DFT results

Formula  Symmetry  expt.  Method  Long-wave birefringence by independent particles  Long-wave refractive index by independent particles
AgGaTe2  I-42d  size of the birefringence = 0.017 (at 15000 nm), refractive index = 3 (infrared refractive index)  r2SCAN+rVV10 with independent particles and HSE06's gap, at long wavelengths  0.004  3.04
AsSe2  C2  -  r2SCAN with independent particles and HSE06's gap, at long wavelengths  0.569  3.17